Computed values

Crystal  Symmetry  Theory  Estimated Ce³⁺ 5d→4f emission energy [eV]
orthorhombic SrLaScO4  Cmc2_1  an estimate of Ce³⁺'s light (PBEsol ΔSCF and a learned potential's force constants, scaled to measurement)  2.67